Calculated properties

an optimally tuned hybrid (PBE-based, with a spin-orbit correction) gives BaBeAlI7 (P1, #1) a calculated excess of the least direct gap over the band gap, by the optimally tuned hybrid of 0.15 eV.

DFT (LDA) gives Ni3AgN (Pm-3m, #221) (remark: doubtful: it includes the strain energy of another functional's geometry) an energy of formation of -0.16 eV/atom.

MEAM (force field) gives AlN (aluminium nitride) (under biaxial strain of -2% in the (0001) plane) a volume of 10.2 Å³/atom. In experiments on unstrained AlN (P63mc), the volume is 10.43 Å³/atom (diffraction).

DFT (r2SCAN) gives CaC2 (calcium dicarbide) (I4/mmm, #139) a density of 2.23 g/cm³, an energy above competing phases of -24 meV/atom and a cohesive energy of 5.91 eV/atom. Measurements on it find a density of 2.2 g/cm³ (tetragonal).

GW (G₀W₀@PBEsol) gives Ruddlesden-Popper distrontium titanate a calculated smallest direct gap of 4.071 eV.

hybrid DFT (HSE06) gives ThI2Br2 (Imma, #74) a calculated band gap of 3.39 eV.

DFT (r2SCAN) gives Dy2Ni2As (P63/mmc) (remark: 4f moments left out; the magnetic order is undecided) a largest atomic moment of 0.42 μB, a magnetisation of 0.08 T, a size of the spin polarisation at Fermi level of 13 % and a lead of parallel spins over the best other order of 0.0 meV per magnetic atom.

DFT (r2SCAN) predicts that TaVW2B6 (Amm2, #38) has a net moment of 0.00 μB/atom.

DFT (r2SCAN) predicts that Ti3Co5Ni15P6 (R3m, #160) has a density of 7.72 g/cm³, an energy above competing phases of 33 meV/atom, a cohesive energy of 4.92 eV/atom and a states at Fermi level of 0.38 per eV per atom.

hybrid DFT (HSE06) gives InPO4 (indium orthophosphate) (I41/amd, #141) a calculated least direct gap of 5.15 eV, a density of 5.27 g/cm³ and an energy above competing phases of 58 meV/atom. In the lab, InPO4 (orthorhombic, Cmcm) shows a density of 4.828 g/cm³.

DFT (r2SCAN) gives InTeCl (Pnnm) an electronic permittivity by r2SCAN of 5.79.

r2SCAN+rVV10 predicts that Ca3GeSe4 (Pmn21, #31) has an electrons' least distance to the next band, among the states near their edge of 0.00 eV, a holes' least distance to the next band, among the states near their edge of 0.17 eV, a distance from the electrons' edge to the other spin's of 0.00 eV, a distance from the holes' edge to the other spin's of 0.00 eV and a mean mass of the heavier carrier of 0.51 mₑ.

DFT (r2SCAN) gives Mg2Zn3Si4P9 (C2, #5) a net moment of 0.00 μB/atom.

PW91 gives B2 ruthenium monoaluminide (remark: without LO-TO splitting) a top optical phonon of 311 cm-1.

PBE+D3(BJ) gives a sheet of Al2TeSe (R3m) (2 layers) a cleavage energy of 0.30 J/m2.

DFT (r2SCAN) gives MgCN2 (magnesium carbodiimide) (R-3m, #166) (under biaxial strain of +2.4% in the (0001) plane) a hole mass (harmonic mean over directions) of 1.212 m_e, an energy relative to the unstrained cell of 6.433 meV/atom and a mean in-plane stress, positive in tension of 4.123 GPa.